Within DFT (PBEsol), ilmenite-type zinc metasilicate (at 10 GPa) is found to have a volume of 8.6 Å³/atom. As measured, ZnSiO3 (C2/c) at ambient pressure has a volume of 11.05 Å³/atom (diffraction).

Holes in Er₂MgGe₂ in P4/mbm was studied in HSE06 hybrid DFT, where its Seebeck coefficient at 300 K (doping 1e+18 per cm³) equals 1 μV/K, its Seebeck coefficient at 300 K (doping 1e+19 per cm³) equals 1 μV/K, its Seebeck coefficient at 300 K (doping 1e+20 per cm³) equals 1 μV/K and its Seebeck coefficient at 300 K (doping 1e+21 per cm³) equals 0 μV/K.

The (170) surface of YSn₂ in Cmmm was studied in r2SCAN meta-GGA (remark: perhaps lowered by a distortion), where its surface energy equals 0.52 J/m2.

C₉H₁₁BrN₂O₄ in P2₁ was studied in HSE06 hybrid DFT, where its theoretical least direct gap equals 4.07 eV and its theoretical band gap with spin-orbit coupling equals 4.00 eV.

Within PBEsol+DMFT, La₃TiAl₂O₉ in P-3m1 (-3% biaxial strain in the (11-20) plane) is found to have a largest lasting moment of a d shell in the paramagnet of 0.828 μB and a largest instantaneous moment of a d shell of 1.359 μB.

BaSrPdAg in Amm2 was studied in r2SCAN meta-GGA, where its resistivity rise at 300 K equals 0.34 % per K, its resistivity at 77 K equals 4.2 μΩ cm, its resistivity of 8nm wire along best of three axes at 300 K equals 29 μΩ cm, its current weighted mean free path at 300 K equals 13 nm, its Drude lifetime at 300 K equals 21 fs and its electronic thermal conductivity by Wiedemann Franz at 300 K equals 39 W/(m K).

MgZrIn in P6₃/mmc was studied in r2SCAN meta-GGA, where its shear modulus equals 60.5 GPa, its Young's modulus equals 146 GPa, its Poisson ratio equals 0.21, its density equals 5.90 g/cm³, its hydrostatic bulk modulus equals 82.5 GPa and its universal anisotropy index equals 0.07.

ZrTi₂H₄ in Fd-3m was studied in DFT (PBEsol), where its bulk modulus equals 141 GPa.

Within DFT (PBEsol), Hf2CSi in Pmn21 is found to have a lowest optical phonon at the zone centre (negative if imaginary) of 47.28 cm⁻¹.

A tellurium antisite on the zinc site in Cd₃ZnTe₄ in P-43m was studied in DD-RSH-CAM, where its transition level above valence band (+2/+1) equals 0.36 eV, its transition level below conduction band (+2/+1) equals 1.76 eV, its transition level above valence band (+1/0) equals 0.59 eV, its transition level below conduction band (+1/0) equals 1.53 eV, its transition level above valence band (0/-1) equals 1.60 eV and its transition level below conduction band (0/-1) equals 0.52 eV.

Within r2SCAN0, Cs24LaPr7O24 in Cm is found to have a volume of 28.4 Å³/atom.

The (11-20) surface of Fe₂Co₃Ni₂ in R3m (6.2 Å film) was studied in optPBE-vdW, where its density of states within about 0.2 eV of the Fermi level equals 1.148 states/eV per atom, its spin polarisation near the Fermi level equals -75.64 % and its largest spin moment on one atom equals 2.955 μB.

Within r2SCAN meta-GGA, Mn₃Ni in P4/mmm is found to have a mean Bader basin volume (Mn) of 13.2 Å³ and a mean Bader basin volume (Ni) of 14.4 Å³.

Within r2SCAN meta-GGA, Y₆PtSe₃S₂ in C2/m is found to have a wavelength (dip in reflectance) of 410 nm and a reflectance (dip in reflectance) of 14 %.

Within HSE06 hybrid DFT, NiInGaO₄ in Imma is found to have a sizes of the largest moments within atomic spheres (Ni) of 1.71 μB.

Ca3ZnAl3 in C2/m was studied in r2SCAN meta-GGA, where its field gradient Vzz (Zn) equals 3.79 ×10²¹ V/m², its field gradient's asymmetry (Zn) equals 0.18, its quadrupole coupling size (Zn) equals 11.2 MHz and its highest NQR line (Zn) equals 3.33 MHz.

HfPdAu2 in Pmmn was studied in r2SCAN meta-GGA, where its nearest neighbours (Au–Au) equals 2.82 Å and its nearest neighbours (Hf–Pd) equals 2.83 Å.

F-43m CdS(110) on I-42m Cu2HgSiTe4(001) was studied in r2SCAN+rVV10, where its work of separation equals 0.477 J/m², its shortest distance across equals 2.22 Å and its interface dipole equals 0.318 eV.

Within r2SCAN + SOC, electron carriers in KSnSb in P6₃mc (remark: The undoped crystal's own electrons and holes change the coefficient by 10 μV/K or more up to 10¹⁸ per cm³ at 600 K and up to 10¹⁹ at 900 K, and the second set's often at heavier doping and lower temperature too. Those values hang on the gap, and on giving electrons and holes the same relaxation time. r2SCAN usually makes a gap too narrow. HSE06 gives these bands a gap of 0.64 eV) is found to have a Seebeck coefficient at 300 K (doping 1e+18 per cm³) of -496 μV/K, a Seebeck coefficient at 300 K (doping 1e+19 per cm³) of -301 μV/K, a Seebeck coefficient at 300 K (doping 1e+20 per cm³) of -128 μV/K and a Seebeck coefficient at 300 K (doping 1e+21 per cm³) of -36 μV/K.

Sr₃Zn₂In₃ in Cmcm was studied in r2SCAN meta-GGA, where its states at the Fermi level per eV per atom of its element (Sr 4d) equals 0.63, its states at the Fermi level per eV per atom of its element (Zn 3d) equals 0.011, its states at the Fermi level per eV per atom of its element (In 5s) equals 0.034 and its states at the Fermi level per eV per atom of its element (In 5p) equals 0.96.

Within DFT (PBEsol), a (101) thin film of CaCoSb₂ (about 8 Å thick (on the ordered crystal's own axes), with Bi for the outermost Sb) is found to have a density of states within about 0.2 eV of the Fermi level of 0.496 states/eV per atom, a spin polarisation near the Fermi level of -5.90 % and a largest spin moment on one atom of 0.269 μB.

Hf4TaZn3 in P4/mmm was studied in r2SCAN meta-GGA, where its formation energy equals -0.15 eV/atom.

Within r2SCAN+rVV10 shifted to the HSE06 gap, SrCaI₄ in P2/m is found to have an onset of direct absorption at 1 per μm of 5.23 eV, a theoretical onset above band gap of 0.73 eV, an onset of direct absorption at 10 per μm of 5.42 eV, a direct absorption at 589 nm of 0.00 per μm and an efficiency of an ideal solar cell 0.5 μm thick by direct absorption of 0.0 %.

the interface of AlGaAs (Al fraction 0.3125) with In₀.₂₅Ga₀.₇₅As₀.₇₅P₀.₂₅ (substrate: GaAs(001)) was studied in HSE06 + SOC, where its electron barrier from the first layer into the second equals -0.337 eV, its hole barrier from the first layer into the second equals -0.152 eV, its theoretical first layer's gap equals 1.72 eV and its theoretical second layer's gap equals 1.23 eV.

Within r2SCAN+rVV10, a WN(10-10) [P-6m2]/Sr₂Ta₂O₇(010) [Cmcm] junction (remark: this method failed a lab check: work of separation) is found to have a work of separation of 1.27 J/m².

C₄H₄O₂ in P2₁ (at 0.5 GPa) was studied in HSE06+D3, where its longest distance from O to its first shell of neighbours equals 1.229 Å and its change in volume equals -4.323 %.

YZn₂Al in R-3m was studied in SCAN, where its density of states within about 0.2 eV of the Fermi level equals 0.455 states/eV per atom and its mean Fermi velocity equals 6.877 10⁵ m/s.

Within r2SCAN meta-GGA, Ca₂Pt₃Zn₄In in P-4m2 is found to have a bulk modulus of 94 GPa.

Within Stillinger-Weber (force field), Cd₃Zn₂STe₄ in Cm is found to have a volume of 29.7 Å³/atom.

The (11-20) surface of CdInPSe in R3m (6.3 Å film) was studied in r2SCAN+D4, where its surface energy equals 0.66 J/m2.

A two-dimensional (2D) nanosheet of tin(IV) oxide was studied in r2SCAN meta-GGA, where its ionization energy equals 8.73 eV.

MnPd₃In₂ in P4/mmm was studied in r2SCAN meta-GGA, where its net magnetic moment equals 0.00 μB/atom.